{"compound": "lithium tetrafluoroborate (LiBF4)", "space_group": "P3121", "method": "r²SCAN", "volume per atom [Å3/atom]": 12.2, "experiment": "volume = 12.67 Å³/atom (200 K, diffraction)"}
{"compound": "Al2TiS4", "space_group": "P-4m2", "method": "r²SCAN+rVV10", "volume per atom [Å3/atom]": 18.0}